DFT results

We ran PET-OMat-S (machine-learned potential) on Mo2Ni (space group No. 140) and found that its bulk modulus is 228 GPa.
We ran r²SCAN on Al4MgRh (space group No. 51) and found that its colour CIELAB (L*) is 83, its colour CIELAB (a*) is 0.00, its colour CIELAB (b*) is -3 and its colour CIELAB (C*) is 3.
We ran r²SCAN on a neutral vacant In site in AsInRh2 (space group No. 14) (under indium-rich conditions) and found that its formation energy is 3.06 eV.
When As35Te60Se5 glass is calculated with r2SCAN with HSE06's shift (remark: a learned potential made the glass; this method failed a lab check: Tauc gap, between like materials), the calculated Tauc gap is 0.690 eV.
We ran r2SCAN+rVV10 on the Fm-3m NaCl (110)/Pnnm InS (100) interface and found that its work of separation is 0.198 J/m², its shortest distance across is 2.81 Å and its interface dipole is -1.13 eV.
We ran r²SCAN on Ni3Sb (space group No. 194) and found that its resistivity from phonons at 300 K (in the basal plane) is 25.52 μΩ cm, its resistivity from phonons at 300 K (along c) is 10.64 μΩ cm, its electron-phonon coupling constant λ is 0.254 and its electrons' mean free path at 300 K is 6.275 nm.
When the (100) face of UH8C14O6 (space group No. 12) (terminated by O over 4 H, from the bulk band edges) is calculated with HSE, the surface electron affinity is 4.01 eV.
When Cu4Ga3GeY2 (space group No. 115) is calculated with r²SCAN, the plasma frequency is 5.39 eV, the rms Fermi velocity is 6.74 ×10⁵ m/s, the resistivity times mean free path is 12.1 ×10⁻¹⁶ Ω m², the lowest plasma frequency is 4.53 eV, the highest plasma frequency is 5.77 eV and the resistivity times mean free path along best axis is 10.7 ×10⁻¹⁶ Ω m².
When AgF3Li2 (space group No. 164) is calculated with PBEsol0, the volume is 9.7 Å³/atom.
We ran a dielectric-dependent hybrid with spin–orbit coupling on the β-Ga2O3/β-AlGaO3 heterojunction grown on β-AlIn0.25Ga0.75O3(001) (remark: this method failed a lab check: barrier for holes) and found that its hole barrier from the first layer into the second is 0.136 eV.
When Al2AsCuSe2 (space group No. 119) is calculated with r²SCAN, the volume is 22.0 Å³/atom.
When B8Lu3Sc (space group No. 191) (biaxial ε∥ = +1%, (11-20) plane) is calculated with vdW-DF-cx, the density of states within about 0.4 eV of the Fermi level is 0.297 states/eV per atom.
When AlIn2N3 (space group No. 36) is calculated with r²SCAN, the field gradient Vzz (In) is 2.44 ×10²¹ V/m², the field gradient's asymmetry (In) is 0.05, the quadrupole coupling size (In) is 45.6 MHz, the highest NQR line (In) is 7.60 MHz, the field gradient Vzz (Al) is 0.166 ×10²¹ V/m² and the field gradient's asymmetry (Al) is 0.33.
When Cs3HgSn4 (space group No. 59) is calculated with r²SCAN, the plasma frequency is 1.60 eV, the rms Fermi velocity is 3.31 ×10⁵ m/s, the resistivity times mean free path is 66.2 ×10⁻¹⁶ Ω m², the lowest plasma frequency is 0.78 eV, the highest plasma frequency is 2.40 eV and the resistivity times mean free path along best axis is 29.7 ×10⁻¹⁶ Ω m².
We ran HSE on As2BaSr (space group No. 189) and found that its calculated least direct gap is 1.28 eV and its calculated band gap with spin-orbit coupling is 0.84 eV.
When Ag2BeO4Si (space group No. 29) is calculated with r2SCAN with spin–orbit coupling, the r2SCAN gap with the coupling is 1.20 eV.
We ran r2SCAN+U on Cu2Mn3O8 (space group C2/m) and found that its magnetic moment is 0.00 μB/atom.
We ran r2SCAN+U shifted to the HSE06 gap on Co2ScSnO6 (space group R3) and found that its refractive index at 589 nm (across c) is 2.23 and its refractive index at 589 nm (along c) is 2.19.
We ran r²SCAN on Li5N4Np (space group No. 71) and found that its volume is 10.7 Å³/atom.
When the (110) surface of Cs2AgBiBr6 (space group Fm-3m) (ending in half a plane of Br over Cs2AgBiBr2, from the bulk band edges) is calculated with r2SCAN+rVV10, the surface ionization energy is 5.84 eV. As measured, Cs2AgBiBr6 (cubic double perovskite, Fm-3m) has a surface ionisation energy of 5.75 eV (film, UPS).
We ran HSE on the (001) face of GdKO3Pd (space group No. 12) (terminated by K over O, from the bulk band edges) and found that its surface electron affinity is 0.67 eV.
When positive charge carriers (holes) in CaHf2O6Sr (space group No. 44) is calculated with r2SCAN with spin–orbit coupling, the Seebeck coefficient at 300 K (doping 1e+18 per cm³) is 608 μV/K, the Seebeck coefficient at 300 K (doping 1e+19 per cm³) is 414 μV/K, the Seebeck coefficient at 300 K (doping 1e+20 per cm³) is 253 μV/K and the Seebeck coefficient at 300 K (doping 1e+21 per cm³) is 139 μV/K.
When MgRhZn2 (space group No. 139) is calculated with r²SCAN, the absorption of a small sphere in water (400 to 700 nm) is 17 μm²/μm³ and the absorption of a small sphere in water (700 to 1350 nm) is 7.3 μm²/μm³.
When Sr2MnAlO6 (space group Fm-3m) is calculated with r2SCAN+U, the magnetisation is 0.42 T and the spin polarisation at Fermi level is -95 %.